Calculated properties

rev-vdW-DF2 run on monoclinic ordered PtTiMo0.5W0.5S6 [C2] finished: average volume per atom = 18.9 Å³ per atom
DFT-r2SCAN run on Li3P7 [P212121] finished: elastic stiffness constant C11 = 50.0 GPa, elastic stiffness constant C12 = 20.6 GPa, elastic stiffness constant C13 = 18.1 GPa, elastic stiffness constant C22 = 38.8 GPa, elastic stiffness constant C23 = 18.3 GPa, elastic stiffness constant C33 = 37.3 GPa
r2SCAN+rVV10 run on monoclinic KAgScCl5 [C2/c] finished: energy above the ground-state hull = 41 meV per atom, atomization energy per atom = 3.84 eV atom⁻¹, volumetric mass density = 2.90 g cm⁻³
r2SCAN+rVV10 run on GexSn1−xS (x = 0.75) [Pnma], statistically disordered mixed crystal finished: mean separation between nearest-neighbor germanium and sulfur atoms = 2.43 Å, mean separation between nearest-neighbor tin and sulfur atoms = 2.64 Å
r2SCAN+U run on MgCrF5 [Immm] finished: EFG V_zz (Mg) = -3.70 ×10²¹ V/m², magnesium electric field gradient (EFG) asymmetry parameter = 0.55, magnitude of the Mg quadrupole coupling constant = 17.8 MHz, highest Mg NQR frequency = 5.08 MHz, EFG V_zz (Cr) = 0.84 ×10²¹ V/m², chromium electric field gradient (EFG) asymmetry parameter = 0.47
DFT-r2SCAN run on Mg3Ir2Al [Fd-3m] finished: ε_2 at 3 eV excluding the intraband (Drude) term = 15, ε_2 at 5 eV excluding the intraband (Drude) term = 6.8
DFT-r2SCAN run on hexagonal Sc6VBi2 [P-62m] finished: average Bader charge of Sc = 1.21 e, average Bader charge of V = -3.16 e, average Bader charge of Bi = -2.05 e
B3PW91 run on Cd2InAl3O8 [R-3m] finished: computed energy gap = 3.83 eV
r2SCAN+rVV10 with HSE06 band edges run on Ba3Al3As5 [R-3c], C on As's site, site 36f at 0.06 0.2 0.31, in the growth that favours it most (remark: further charges may be stable) finished: midgap formation energy = 1.66 eV
DFT-HSE06 run on monoclinic PbMgSe2 [Cm] (remark: doubtful: it includes the strain energy of another functional's geometry) finished: energy relative to the ordered C2/m structure = -6.936 meV per atom
r2SCAN+SOC run on eulytite-type Bi4Ge3O12, p-type conduction finished: largest ratio of power factor to scattering time at 300 K = 7.4 ×10¹⁰ W/(m K² s), largest ratio of power factor to scattering time at 600 K = 9.1 ×10¹⁰ W/(m K² s), largest ratio of power factor to scattering time at 900 K = 9.3 ×10¹⁰ W/(m K² s)
vdW-DF2 run on tetragonal Na2MgSiTe4 [I-42m] (remark: without LO-TO splitting) finished: ω_max(Γ) = 320 cm⁻¹
vdW-DF2 run on orthorhombic Ga3BNSb3 [Amm2] finished: average volume per atom = 24.0 Å³ per atom
HSEsol+SOC run on orthorhombic ordered HfTa0.5Nb0.5Ge [Immm], shear strain of +1.5% between the [001] and [010] directions finished: electronic density of states near the Fermi level (within about 0.2 eV) = 0.341 states/eV per atom
r2SCAN+U run on monoclinic Li4NiFeO6 [C2] finished: EFG V_zz (Ni) = -0.63 ×10²¹ V/m², nickel electric field gradient (EFG) asymmetry parameter = 0.96, magnitude of the Ni quadrupole coupling constant = 2.45 MHz, highest Ni NQR frequency = 1.40 MHz, EFG V_zz (Fe) = 15.7 ×10²¹ V/m², iron electric field gradient (EFG) asymmetry parameter = 0.65
DFT-r2SCAN run on orthorhombic Sc5MnRh6 [Immm] finished: incompressibility = 153 GPa
DFT-r2SCAN run on tetragonal Ca4Pd [I41/amd] finished: interband ε_2 averaged over 800–2500 nm = 33
DFT-PBEsol run on monoclinic CrWCo10 [Cm] (remark: doubtful: it relaxed to a cell whose proportions differ from the given one's by over 8%) finished: net magnetization = 0.78 Bohr magnetons per atom
r2SCAN+rVV10 run on C12H16Cl3N8Ru [C2/c] finished: electron DOS mass m_de = 20 m₀, effective conduction band density of states (300 K) = 2.2e+21 cm⁻³, CB1–CB2 separation within the CBM spin channel = 2.14 eV, hole density-of-states effective mass = 13 m₀, valence band effective density of states N_v at 300 K = 1.2e+21 cm⁻³, energy offset ΔE to the next same-spin valence band = 0.28 eV
r2SCAN+rVV10 run on monoclinic CsY(SeO3)Cl2 [P21/c] finished: average volume per atom = 24.6 Å³ per atom
DFT-HSE06 run on CsKCa2P2 [P4mm] finished: formation energy from the elements = -0.85 eV atom⁻¹
DFT-r2SCAN run on tetragonal ordered Sr0.5Ca0.5O2 [P4/mmm] finished: optical dielectric constant calculated with r2SCAN = 3.16
r2SCAN+D3(BJ) run on triclinic C6H8Cl6Cu2N4 [P-1] (remark: not the ground state) finished: average volume per atom = 12.7 Å³ per atom [experiment: volume = 13.16 Å³/atom (293 K, diffraction)]
DFT-r2SCAN run on monoclinic TlV5S8 [Cm] finished: depth of the opposite-spin VBM below the overall VBM = 0.12 eV, opposite-spin CBM relative to the overall CBM = 0.14 eV